DFT results

Q: What does r²SCAN give for MgBeSi2As4 (space group I-4)?
A: The volume is 21.1 Å³ per atom.

Q: What does r2SCAN+rVV10 give for CsYMgS3 (space group Cmcm, No. 63)?
A: The volume is 27.9 Å³ per atom.

Q: What does r2SCAN+U+rVV10 give for NaCuO2 (space group P2_1/c, No. 14)?
A: The volume is 10.8 Å³ per atom.
In experiments on NaCuO2 (C2/m), the volume is 11.44 Å³/atom (diffraction).

Q: What does r²SCAN give for CrFeNi6 (space group P4/mmm)?
A: The volume is 11.0 Å³ per atom.